CuBC4N4 in P-43m, -2.4% biaxial strain in the (001) plane, other dimensions held
functional: evGW@r²SCAN
calculated Eg^dir: 6.502 eV

In5GaAlN7 in R3m, -1.5% uniaxial strain along [0001]
functional: HSE06
calculated Eg^dir: 1.802 eV

C20H12I2N4O4 in Cc
functional: LDA
calculated Eg^dir: 1.054 eV

Ga2Sr3O6(101) surface in I4/mmm, slab thickness = 11.3 Å
functional: HSE06
calculated Eg^dir: 3.553 eV

ZrRb2Br5I in I4mm
functional: DD-RSH-CAM
calculated Eg^dir: 4.887 eV

cadmium metatantalate (CdTa2O6) in C2/m
functional: RS-DDH
calculated Eg^dir: 6.098 eV

B3P2Sb in P-4m2
functional: r²SCANh
calculated Eg^dir: 0.854 eV

ordered ScGa2Al0.5In0.5O6 in C2
functional: GLLB-SC
calculated Eg^dir: 5.334 eV

bromine (Br) in Cmce
functional: r²SCAN+D3(BJ)
calculated Eg^dir: 1.679 eV

ordered Hf0.5Zr0.5Se1.75Te0.25 in Cm, uniaxial [001] strain of +2%, laterally clamped
functional: HSE12s
calculated Eg^dir: 0.415 eV

hexagonal perovskite barium nickelate, uniaxial strain ∥ [0001]: -3%
functional: r²SCAN+rVV10
calculated Eg^dir: 1.672 eV

lanthanum antimonide (LaSb) in P6_3/mmc
functional: HSE06
remark: doubtful: the gap is so narrow that the bands may be crossed or inverted
calculated Eg^dir: 0.653 eV

TlNa2PS4(100) surface in I-42m, slab thickness = 7.0 Å
functional: r²SCAN
calculated Eg^dir: 2.889 eV

double perovskite TaLa2NaO6, uniaxial strain ∥ [100]: +3%
functional: optB88-vdW
calculated Eg^dir: 4.117 eV

Li2Ba2STeF2 in P4mm
functional: HSE06
calculated Eg^dir: 3.494 eV

beta-gallium oxide in C2/m, uniaxial [100] strain of -2.4%, laterally clamped
functional: PBEsol
calculated Eg^dir: 2.414 eV
measured: unstrained Ga2O3 (β, C2/m): smallest direct gap = 4.9 eV (ARPES)

Zn2CdS2Se in C222
functional: HSE06
calculated Eg^dir: 1.843 eV

ordered Rb0.5K1.5NaAs in P3m1, uniaxial strain ∥ [11-20]: -3%
functional: HSE06
calculated Eg^dir: 0.653 eV
strain energy: 2.917 meV per atom
uniaxial stress σ (positive in tension): -0.943 GPa

PbCs2Te2 in Ibam
functional: N12-SX
calculated Eg^dir: 2.112 eV

barium metaniobate (BaNb2O6) in Pbam, (100) surface, slab thickness = 6.1 Å
functional: r²SCAN+D3(BJ)-ATM
calculated Eg^dir: 3.520 eV
measured: bulk BaNb2O6 (C2221): band gap = 3.77 eV (powder, diffuse reflectance)

Cd2MgSe2Te in Cm, keeping the MgZn2Se2Te lattice
functional: r²SCAN0
calculated Eg^dir: 3.233 eV

antiperovskite SnCa3O in Pm-3m, under 1 GPa
functional: r²SCAN50
calculated Eg^dir: 2.389 eV

C8H9FN2O3 in P-1
functional: SCAN+rVV10
calculated Eg^dir: 3.468 eV

YLaO2Te in I4mm, biaxially strained by -2.4% in the (001) plane
functional: r²SCANh
calculated Eg^dir: 3.157 eV

GeIBr2 in C2/m, at 2 GPa
functional: GLLB-SC
calculated Eg^dir: 3.501 eV

ZrBaSb2O8 in P-3m1
functional: WC
calculated Eg^dir: 2.714 eV

ordered Ge0.2Si0.8C in I-4m2
functional: HSE06
calculated Eg^dir: 2.486 eV

SnCdK2Br6 in R3
functional: optB88-vdW
calculated Eg^dir: 2.210 eV

CaSrNI in P-3m1, biaxially strained by -1% in the (0001) plane
functional: PBEsol
calculated Eg^dir: 2.006 eV

ordered In0.5Al0.5P0.5As0.5 in P3m1
functional: M11
calculated Eg^dir: 5.753 eV

CdNa2I4 in Cmmm
functional: HSE06
calculated Eg^dir: 3.472 eV

Ba2AlBiO6 in Fm-3m
functional: QSGW
calculated Eg^dir: 2.408 eV